Simulation summary

## SrLaScO4 (space group I4mm)
HSE06 hybrid DFT results
theoretical electronic band gap: 4.84 eV

## molybdic oxide (MoO₃) (space group P2₁3, #198)
r2SCAN meta-GGA results
theoretical electronic band gap: 3.14 eV
measured: MoO3 (Pnma): band gap 2.9 eV

## Gd₅N₆Y (space group C2/m, #12)
HSE06 hybrid DFT results
theoretical electronic band gap: 0.14 eV

## Al₃As₂BP₂ (space group Cmm2, #35)
optB88-vdW results
theoretical electronic band gap: 0.81 eV

## trichlorosulfonium tetrachloroaluminate (AlSCl₇) (space group Pc, #7)
r2SCAN+rVV10 results
theoretical electronic band gap: 3.12 eV

## monoclinic zirconium oxide (space group P2₁/c, #14)
HSE06 hybrid DFT results
theoretical electronic band gap: 5.21 eV
measured: band gap 5.5 eV

## AlS₃Y (space group Pnma, #62)
r2SCAN meta-GGA results
theoretical electronic band gap: 2.69 eV

## Mg2SnPbPAs3 (space group P1)
HSE06 hybrid DFT results
theoretical electronic band gap: 0.95 eV